Within r2SCAN meta-GGA, a random solid solution of Y1.5In4.5WO12 [R-3] is found to have a mean atomic volume of 12.7 A^3/atom. Within r2SCAN meta-GGA, Cu6PdRh [P4/mmm] is found to have a mean atomic volume of 12.3 A^3/atom. Zn2NaRbAs2 [P4mm] was studied in vdW-DF2, where its mean atomic volume equals 27.4 A^3/atom. AuPt2Si4 [R-3m] was studied in r2SCAN meta-GGA, where its mean atomic volume equals 16.6 A^3/atom. Within DFT-LDA, Hf3C2P [P-3m1] is found to have a mean atomic volume of 13.6 A^3/atom. Co4Fe3Cr [R-3m] was studied in r2SCAN meta-GGA, where its mean atomic volume equals 11.5 A^3/atom. ZrAgBa2S5 [Cmc2_1] was studied in r²SCAN+rVV10, where its mean atomic volume equals 25.0 A^3/atom. Ti4InN2S [P-6m2] (+1.2% biaxial strain in the (11-20) plane) was studied in HSE06 hybrid DFT, where its mean atomic volume equals 13.3 A^3/atom. 15R-SiC [R3m] (+0.8% [1-100] uniaxial strain) was studied in GGA-PBEsol, where its mean atomic volume equals 10.4 A^3/atom. When unstrained SiC (P3m1) is measured, the volume is 10.34 Å³/atom (diffraction). Within WC, Rb3ScF6 [Fm-3m] is found to have a mean atomic volume of 19.7 A^3/atom. Rb2LiIrCl6 [I4/m] was studied in HSE06 hybrid DFT, where its mean atomic volume equals 24.8 A^3/atom. Within GGA-PBEsol, KRbAl2Te4 [P2/m] is found to have a mean atomic volume of 35.7 A^3/atom. Hf2TeSeH2Br2 [Pm] was studied in rev-vdW-DF2, where its mean atomic volume equals 19.8 A^3/atom. Within r²SCAN+rVV10, Hg2AsCl2 [C2/m] is found to have a mean atomic volume of 25.3 A^3/atom. Gd2Zn2O5 [Pnma] was studied in r2SCAN meta-GGA, where its mean atomic volume equals 13.0 A^3/atom. Within r2SCAN meta-GGA, Ga2ZnBa6 [Immm] is found to have a mean atomic volume of 44.0 A^3/atom. Within r2SCAN meta-GGA, Sc5MgIn6 [Immm] is found to have a mean atomic volume of 22.2 A^3/atom. 1T-TaTe2 [P-3m1] was studied in HSE06+D3(BJ), where its mean atomic volume equals 24.4 A^3/atom. Experiment gives TaTe2 (C2/m) a volume of 26.32 Å³/atom (diffraction). Within r2SCAN meta-GGA, Al4Pr3LaO12 [R32] is found to have a mean atomic volume of 10.8 A^3/atom. Within HSE06+D3, NbScF7 [I4/mmm] is found to have a mean atomic volume of 12.9 A^3/atom. Within GGA-PBEsol, TiO2-II [Pbcn] is found to have a mean atomic volume of 10.2 A^3/atom. In experiments on TiO2 (P42/mnm), the volume is 10.41 Å³/atom (diffraction). Within r²SCAN+D4, Ru is found to have a mean atomic volume of 13.4 A^3/atom. In experiments on it, the volume is 13.57 Å³/atom (diffraction). Within r²SCAN+rVV10, C2H5AgN2O5 [P2_1/c] is found to have a mean atomic volume of 9.1 A^3/atom. In experiments on it, the volume is 9.66 Å³/atom (293 K, diffraction). FeZnOCl3 [P2_1] was studied in r²SCAN+U+rVV10, where its mean atomic volume equals 22.8 A^3/atom.